Calculated properties

1. RbK₂Te₃ (Cmcm): r2SCAN+rVV10 density 3.58 g/cm³, energy above competing phases 53 meV/atom, cohesive energy 2.66 eV/atom, states at Fermi level 0.56 per eV per atom
2. Sr₂CaAl₃ (R3̄m): r2SCAN share of sunlight that a flat surface absorbs 36 %, plasmonic quality −ε1/ε2 at 555 nm 0.48, reflectance at 555 nm 56 %, transmittance of daylight through a film 10 nm thick 37 %, contrast of the reflectance between polarisations at 555 nm 13 points, ratio of the second-greatest to the greatest of the three principal plasma energies 1
3. Li₂CeBr₆ (C2/m): r2SCAN+rVV10 density 4.11 g/cm³, energy above competing phases 22 meV/atom, cohesive energy 3.56 eV/atom
4. rutile SnO2 (P42/mnm): PBE0@PBE computed band gap 3.55 eV; vs experimental value: band gap 3.54 eV (rutile, 298 K, direct)
5. NaSrSb (P6̄2m): PBEsol (remark: without LO-TO splitting) top optical phonon 201 cm-1
6. Ir₂Al₃ (P3̄m1): r2SCAN density 9.97 g/cm³, states at Fermi level 0.551 per eV per atom
7. ZnHgSeTe (R3m): PBEsol density 6.920 g/cm³, mean distance to the nearest neighbour 2.593 Å, lattice constant a 4.291 Å, lattice constant c 21.34 Å, mean distance from the Zn site to its 4 nearest neighbours 2.576 Å
8. SrEuRu₄As₄ (P4/mmm): r2SCAN density 8.09 g/cm³, energy above competing phases 1 meV/atom, cohesive energy 4.84 eV/atom, states at Fermi level 0.37 per eV per atom
9. Cs2Y2W3O13 (P63/mmc): r2SCAN energy of formation -2.68 eV/atom
10. LiScNiSn (F4̄3m): r2SCAN+rVV10 energy of formation -0.64 eV/atom
11. LaZn₁₃ (Fm3̄c): r2SCAN volume 15.6 Å³/atom
12. PdPtTe3 (R-3m): rev-vdW-DF2 net moment 0.00 μB/atom
13. Ba₃Tb₈C₄Cl₁₄ (P3̄): HSE06 (remark: 4f levels left out) computed least direct gap 1.58 eV
14. rock-salt LuS (Fm-3m), +1.5% biaxial strain in the (001) plane, other dimensions held: r2SCAN phonon-limited resistivity at 300 K 40.1 μΩ cm
15. chalcopyrite CuAlSe₂: HSE06 volume 21.9 Å³/atom; vs experimental value: volume 21.54 Å³/atom (diffraction)
16. CuSi₂P₃ (Imm2): HSE06 computed band gap 0.27 eV